Sr3PtP4 in Immm was studied in r2SCAN meta-GGA, where its volume per atom equals 24.4 Å^3/atom. Au3Ga in Immm was studied in GGA-PBEsol, where its volume per atom equals 17.0 Å^3/atom. Within r2SCAN meta-GGA, RhZn3 in I4/mmm is found to have a volume per atom of 13.4 Å^3/atom. GaAl4N2P3 in I-4m2 (+0.8% (001) biaxial strain) was studied in SG4, where its volume per atom equals 15.6 Å^3/atom. Within r2SCAN meta-GGA, Sr2LaGa4 in Immm is found to have a volume per atom of 27.9 Å^3/atom. In4PbBi3 in I4/mcm was studied in r2SCAN+rVV10, where its volume per atom equals 29.1 Å^3/atom. AuAlS2 in P3m1 was studied in PET-OMat-S (machine-learned potential), where its volume per atom equals 18.5 Å^3/atom. LaRhNiSnSb in P4/nmm (-3% (100) biaxial strain) was studied in PET-OMat-S (machine-learned potential), where its volume per atom equals 20.3 Å^3/atom. YAl11 in I4_1/amd was studied in r2SCAN meta-GGA, where its volume per atom equals 17.7 Å^3/atom. Measurements on unstrained MgSO4 (Pnma) find a volume of 11.35 Å³/atom (293 K, diffraction). Within r2SCAN meta-GGA, MgSO4 in I-4 (-1% uniaxial strain along [001]) is found to have a volume per atom of 16.9 Å^3/atom. SrMn5Cl12 in C2/m was studied in r2SCAN+U+rVV10, where its volume per atom equals 24.1 Å^3/atom. In the lab, unstrained CF4 (C2/c) shows a volume of 13.28 Å³/atom (diffraction). Within HSE06+D3, alpha-CF4 in C2/c (+1% (001) biaxial strain) is found to have a volume per atom of 13.6 Å^3/atom. Be4P2Te in I-4m2 was studied in r2SCAN+rVV10, where its volume per atom equals 15.5 Å^3/atom. When PdSeO3 (P21/m) is measured, the volume is 15.14 Å³/atom (193 K, diffraction). Within r2SCAN+rVV10, PdSeO3 in C2/m is found to have a volume per atom of 14.5 Å^3/atom. Experimentally, unstrained SrO (Fm-3m) has a volume of 14.99 Å³/atom (diffraction). NaCl-type SrO (+1.6% (001) biaxial strain) was studied in DFT-LDA, where its volume per atom equals 16.6 Å^3/atom. Ta2Mo5 in C2/m was studied in HSE06 hybrid DFT, where its volume per atom equals 16.0 Å^3/atom.